According to r2SCAN+U, CoPO4·H2O (#15) has a number of electrons in occupied 2p states per O atom of 5.1 and a barycentre of the filled part of the O 2p band referenced to the valence band edge Ev of -3.25 eV.
According to r2SCAN, barium hexafluorohafnate (#67) (remark: has imaginary modes) has a maximum polar-mode LO frequency ωLO of 557 cm-1.
According to PBEsol, In2Al3AsBi4 (#160) (remark: without LO-TO splitting) has a maximum zone-center phonon frequency (no LO-TO splitting) of 292 cm-1.
At the r2SCAN level, RhPd3Sn4 (#6) shows a mean imaginary dielectric constant ε₂ due to interband transitions at wavelengths of 800 to 2500 nm of 28.
At the PET-OMat-S (machine-learned potential) level, Pd5Mg (#65) shows a ΔEf of -0.34 eV/atom.
According to r2SCAN, potassium europium double molybdate (#2) (at 600 K) has a cubic anharmonic force as a percentage of the harmonic force at classical thermal displacements of 21, a percentage contribution of four-phonon processes to the scattering of heat-carrying phonons of 20 and a percentage of κ_lat carried by phonon coherences of 49.
According to PBEsol+SOC, TaGa3 (I4/mmm) has a plasma frequency along the a axis of 2.3 eV and a c-axis plasma frequency of 2.1 eV.
According to r2SCAN, LuIrAl (#189) (-2.4% biaxial strain in the (0001) plane) (remark: without LO-TO splitting) has a maximum zone-center phonon frequency (no LO-TO splitting) of 342 cm-1.
According to r2SCAN, VZnAl2 (#119) has a resistivity–mean free path product along the worst axis of 19.9 ×10⁻¹⁶ Ω m² and a spin polarisation of the current of -94 %.
According to r2SCAN, YbMn2Si2 (#139) has an incompressibility of 79 GPa.
At the LDA level, HgPbSeTe (#160) (remark: doubtful: the gap is so narrow that the bands may be crossed or inverted) shows a theoretical E_gap of 0.10 eV.
At the r2SCAN+rVV10 level, Nb2MoO8 (#14) shows a net magnetic moment μ of 0.00 μB/atom.
At the HSE06 level, Ta4W (#166) shows a lowest optical-branch frequency at the BZ center (negative for an imaginary mode) of 128.2 cm-1.
At the r2SCAN level, orthorhombic magnesium metasilicate perovskite (at 300 K) shows an intragrain lattice thermal conductivity along a for a grain size of 100 nm of 9.9 W/(m·K), a b-axis κph within one 100 nm crystallite of 10 W/(m·K) and an intragranular κ_lat along the c axis (grain size 100 nm) of 10 W/(m·K).
At the r2SCAN level, Ir4PtGa5 (#123) shows an interband imaginary permittivity ε″ at 0.5 eV of 48, an interband imaginary permittivity ε″ at 0.75 eV of 42, an interband imaginary permittivity ε″ at 1 eV of 29, an interband imaginary permittivity ε″ at 1.25 eV of 17, an interband imaginary permittivity ε″ at 1.5 eV of 14 and an interband imaginary permittivity ε″ at 2 eV of 13.
According to LDA, CsCaBi (#129) (at 3 GPa) (remark: doubtful) has a harmonic mean of the directional hole effective masses of 2.231 mₑ.
According to r2SCAN+U, SrZnNi(PO4)2(010) (#2) (Zn-terminated, with O, O, O, P and O beneath, from the bulk band edges) has a surface ionization energy of 7.21 eV.
At the r2SCAN level, YMgTl (#189) shows an average volume per atom of 25.3 Å³ per atom. As measured, YMgTl (P-62m) has a volume of 24.92 Å³/atom (diffraction).
At the r2SCAN+rVV10 level, amorphous Sn45Si29Ga26 oxide (remark: a learned potential made the glass) shows a harmonic cV at 100 K of 0.187 kJ/(kg K), a harmonic cV at 150 K of 0.279 kJ/(kg K), a harmonic cV at 200 K of 0.353 kJ/(kg K), a harmonic cV at 250 K of 0.411 kJ/(kg K), a harmonic cV at room temperature of 0.457 kJ/(kg K) and a harmonic cV at 400 K of 0.519 kJ/(kg K).
According to r2SCAN+rVV10, a random substitutional alloy of MgZnSe (89.6% Mg) (#186) has a ΔE_mix of 5.0 meV/atom, an Ω (regular solution model) of 0.108 eV per shared site, a mass per unit volume of 3.48 g/cc and a volume expansion relative to Vegard's rule of 0.0 %.
At the r2SCAN level, Sr6Pt2In (Immm) shows a theoretical E_gap of 0.00 eV.
According to EAM (force field), Mo2Pd10CuAg3 (#38) has an incompressibility of 146 GPa.
According to r2SCAN+rVV10, CuN4O10 (#11) has a net magnetic moment μ of 0.00 μB/atom.
According to LDA, Pb2SiGe3 (#8) (at 2 GPa) has an average volume per atom of 25.1 Å³ per atom.
At the r2SCAN+SOC level, calcium tetrafluoroborate (#148) shows a r2SCAN+SOC band gap of 9.44 eV.
According to r2SCAN, CaZnSn (#186) has a partial DOS of Ca 3d states at EF per eV and Ca atom of 0.10, a partial DOS of Zn 3d states at EF per eV and Zn atom of 0.003, a partial DOS of Sn 5s states at EF per eV and Sn atom of 0.004 and a partial DOS of Sn 5p states at EF per eV and Sn atom of 0.082.
At the r2SCAN+rVV10 with HSE06 band edges level, cubic ZnGa2O4(110)/orthorhombic GdScO3(001) (remark: 4f levels left out) shows a valence-band edge of ZnGa2O4 above that of GdScO3 of -0.72 eV and a conduction-band edge of ZnGa2O4 above that of GdScO3 of -2.59 eV.
At the r2SCAN level, Ca3Pd6In2 (#229) shows a real permittivity ε′ at 633 nm of -5.2 and an imaginary permittivity ε″ at 633 nm of 17.
At the r2SCAN-L level, Mn14CrCo (#123) shows a density of states within about 0.4 eV of the Fermi energy of 1.430 states/eV per atom.
According to r2SCAN, Y5Rh6Zn (#71) has a DOS at the Fermi level of 0.27 per eV per atom.
At the r2SCAN level, Ba2ZnO2Cl2 (C2/m) shows a theoretical minimum vertical band gap of 4.816 eV.
At the r2SCAN+rVV10 level, CsK4CuAs2 (#194) shows a bulk-to-shear modulus ratio of 2.42, a speed of longitudinal sound waves of 3.06 km/s, a transverse sound velocity of 1.58 km/s, a Debye velocity of 1.77 km/s, a Debye temperature TD of 163 K and a κL,min of 0.33 W/(m·K).